Simulation summary

PBEsol gives L10 NbIr a third-law entropy at 298.15 K of 72.34 J/(mol K).

PBEsol predicts that α-quartz BeF2 (P3121, trigonal) has a third-law entropy at 298.15 K of 55.02 J/(mol K). When it is measured, the standard entropy is 53.34 J/(mol K) (298.15 K, adiabatic calorimetry).

PET-OMAD-S (machine-learned potential) gives lithium niobite (LiNbO2) a third-law entropy at 298.15 K of 60.44 J/(mol K).

PET-OMAD-S (machine-learned potential) gives TiNbC2 (P4/mmm, tetragonal) a third-law entropy at 298.15 K of 61.32 J/(mol K).

PBEsol gives ScAlN2 (R-3m, rhombohedral) a third-law entropy at 298.15 K of 52.88 J/(mol K).

PET-OMAD-S (machine-learned potential) predicts that tetragonal PdO (at 15 GPa) has a third-law entropy at 298.15 K of 38.32 J/(mol K). In experiments on PdO (P42/mmc) at ambient pressure, the standard entropy is 38.94 J/(mol K) (298 K).

PBEsol predicts that YZn5 (P6/mmm, hexagonal) has a third-law entropy at 298.15 K of 224.16 J/(mol K).

PBEsol gives CaAl2Si2-type BaMg2As2 a third-law entropy at 298.15 K of 171.95 J/(mol K).

PET-OMAD-S (machine-learned potential) gives Ru2Pt (P-3m1, trigonal) a third-law entropy at 298.15 K of 96.18 J/(mol K).

PET-OMAD-S (machine-learned potential) predicts that Al2AsP (R-3m, rhombohedral) has a third-law entropy at 298.15 K of 120.36 J/(mol K).

PET-OMAD-S (machine-learned potential) predicts that AuPd2In (P-3m1, trigonal) has a third-law entropy at 298.15 K of 165.40 J/(mol K).

LDA gives AlH3 (R-3c) a third-law entropy at 298.15 K of 30.616 J/(mol K). When it is measured, the standard entropy is 30 J/(mol K) (single crystal, 298 K).